PBEsol predicts that CoOs₃Al₄ (No. 229) has a ρ of 11.75 g cm⁻³, a mean NN distance of 2.568 Å, a cell length a of 5.930 Å, a mean Os–neighbor distance (8 nearest neighbors) of 2.568 Å and a mean Co–neighbor distance (8 nearest neighbors) of 2.568 Å. r2SCAN predicts that rock-salt tantalum monocarbide (No. 225) (biaxially strained by +1% in the (001) plane) has an intrinsic resistivity at 300 K of 22.7 μΩ-cm. In experiments on unstrained TaC (NaCl type, Fm-3m), the resistivity is 30 μΩ cm. PET-MAD-S 1.6 (machine-learned potential) gives NbRuPtAl (No. 99) a Voigt–Reuss–Hill shear modulus of 65.44 GPa, a Hill-averaged Young's modulus of 177.0 GPa, an elastic stiffness c11 of 245.5 GPa, an elastic stiffness c12 of 180.6 GPa, an elastic stiffness c13 of 166.2 GPa and an elastic stiffness c33 of 283.2 GPa. r2SCAN gives KCdCl₃ (potassium cadmium trichloride) (No. 62) a volume per atom of 25.9 Å³ per atom. r2SCAN, from the elastic constants gives FePS (P21/c) a longitudinal sound velocity v_l (polycrystalline average) of 8.38 km s⁻¹, a polycrystalline transverse sound velocity of 5.33 km s⁻¹ and a Θ_D (elastic) of 734 K. r2SCAN+U predicts that LiVCl₃ (No. 162) has a maximum local magnetic moment of 2.48 Bohr magnetons, a saturation magnetisation μ_0M_s of 0.00 T and an energetic preference for ferromagnetism over the lowest-lying alternative ordering of -122 meV per magnetic atom. PBEsol gives hexagonal rhenium diboride a cell length a of 2.892 Å, a unit-cell parameter c of 7.449 Å, a ρ of 12.79 g cm⁻³, a mean NN distance of 1.952 Å, a d_min(B–first shell) of 1.818 Å and a longest B–X distance (X = first-shell neighbor) of 1.818 Å. When it is measured, a = 2.9, c = 7.478 Å (hexagonal, powder) and the density is 12.7 g/cm³. PBEsol gives layered lithium cobaltate (biaxially strained by +1.5% in the (0001) plane) (remark: without LO-TO splitting) a maximum zone-center phonon frequency (no LO-TO splitting) of 575 cm-1. In experiments on unstrained LiCoO2 (rhombohedral layered, R-3m), the highest zone-centre phonon is 595 cm⁻¹ (Raman spectroscopy). r2SCAN+rVV10 predicts that Cs₂MgH₄ (No. 12) has a G-modulus of 6.6 GPa and a modulus of elasticity of 17 GPa. PBE gives Th5Sn3 (P63/mcm) a net magnetization of 0.00 μB/atom. r2SCAN gives BaLa₂I₈ (No. 12) a ρ of 5.30 g cm⁻³, a formation energy with respect to competing phases of 74 meV/atom and a crystal binding energy relative to isolated atoms of 3.60 eV atom⁻¹. PBEsol gives rutile SnO2 (P42/mnm) a volume per atom of 12.2 Å³ per atom. When it is measured, the volume is 11.97 Å³/atom (diffraction). PBEsol gives ZrSiC₂ (No. 160) a calculated band-gap energy of 0.94 eV. LDA predicts that WTc4 (I4/m) has an attenuation length at a wavelength of 30.4 nm from time-dependent DFT of 10.9 nm, an attenuation length at a wavelength of 58.4 nm from time-dependent DFT of 4.5 nm, a TD-DFT reflectivity R at λ = 30.4 nm of 1.27 % and a TD-DFT reflectivity R at λ = 58.4 nm of 44.8 %. PBEsol predicts that cubic scandium mononitride (biaxially strained by +0.75% in the (001) plane) (remark: without LO-TO splitting) has a maximum zone-center phonon frequency (no LO-TO splitting) of 319 cm-1. Measurements on ScN (Fm-3m) find a highest zone-centre phonon of 340.7 cm⁻¹ (film, spectroscopic ellipsometry). r2SCAN gives SiO₂ (silicon dioxide) (No. 9) (external pressure of 3 GPa) a calculated band-gap energy of 6.59 eV. As measured, SiO2 (amorphous, fused silica) at ambient pressure has a band gap of 9.0 eV (298 K). r2SCAN predicts that Li₄SiBr₈ (No. 111) has a volume per atom of 26.6 Å³ per atom. r2SCAN predicts that RbLiHfTe₃ (No. 62) has a high-frequency relative permittivity of 6.94, a frequency of the lowest-lying optical mode of 12 cm-1, an ω_max(Γ) with LO–TO splitting of 360 cm-1, a maximum principal refractive index n_max of 3.04 and a maximum principal value of the hafnium Born effective charge tensor of 7.56 e. MEAM (force field) gives rock-salt niobium(IV) carbide (No. 225) (external pressure of 2 GPa) a volume per atom of 11.8 Å³ per atom. As measured, NbC (Fm-3m) at ambient pressure has a volume of 11.16 Å³/atom (diffraction). r2SCAN+rVV10 predicts that BaCrO3 (P63/mmc) has a ρ of 5.85 g cm⁻³, a crystal binding energy relative to isolated atoms of 5.59 eV atom⁻¹ and a total density of states (TDOS) at E_F of 0.45 per eV per atom. GW (G₀W₀@LDA) predicts that SrI₂ (strontium iodide) (No. 225) has a calculated band-gap energy of 4.71 eV. r2SCAN gives L12 PtAu₃ (1 1 1) (4.7 Å thin film) a vacuum work function of 5.53 eV. rev-vdW-DF2 predicts that MoTeSe (No. 186) has a ρ of 7.35 g cm⁻³ and a formation energy with respect to competing phases of 21 meV/atom. r2SCAN gives TiFeP (No. 62) a saturation magnetisation μ_0M_s of 0.00 T, a magnitude of the spin polarization at the Fermi level of 0.0 % and an energetic preference for ferromagnetism over the lowest-lying alternative ordering of -12.2 meV per magnetic atom. r2SCAN, of the electrons alone, at long wavelengths gives BaGeP₂S₆ (No. 4) a birefringence of 0.148 and a refractive index (RI) of 2.326. mBJ predicts that B₈P₇N (No. 156) has an electron effective mass of 0.60 m_0. PET-OMAD-S (machine-learned potential) gives L12 YPt₃ (biaxially strained by +1% in the (001) plane) a volume per atom of 16.9 Å³ per atom. Experimentally, unstrained YPt3 (Pm-3m) has a volume of 16.84 Å³/atom (diffraction). PBEsol+DMFT at 600 K with J = 0.28 eV and a fixed double counting, paramagnetic predicts that NaTi₂Se₃ (No. 164) (j: 0.28, double counting: fixed, kelvin: 600) has a DMFT bandgap E_g in the PM phase of 0.0 eV, a ratio of the DMFT effective mass to the band mass of 1.7, a coefficient of the T-linear electronic heat capacity per formula unit in DMFT of 30.7 mJ/(mol K²), a largest PM-state long-lived site magnetic moment along one axis calculated with DMFT of 0.6 Bohr magnetons and a largest DMFT instantaneous local moment m_inst along the spin quantisation axis of 1.57 Bohr magnetons. PBEsol gives KAg₃Cl₄ (No. 221) a mean electronic dielectric constant ε_∞ of 4.603, a polarization-averaged long-wavelength refractive index of 2.146 and a linear birefringence (e-ray index minus o-ray index) of 0.000. PBE0 gives KVF₃ (potassium vanadium trifluoride) (No. 166) a formation energy per atom of -3.14 eV atom⁻¹. PBE predicts that CeRh₃B₂ (No. 191) has a formation energy per atom of -0.69 eV atom⁻¹. GW (G₀W₀@PBE) gives zinc-blende GaAs (F-43m) (+0.75% shear strain between [110] and [001]) a calculated lowest direct bandgap of 0.826 eV. When unstrained GaAs (zincblende, F-43m) is measured, the band gap is 1.42 eV (300 K, spectroscopic ellipsometry).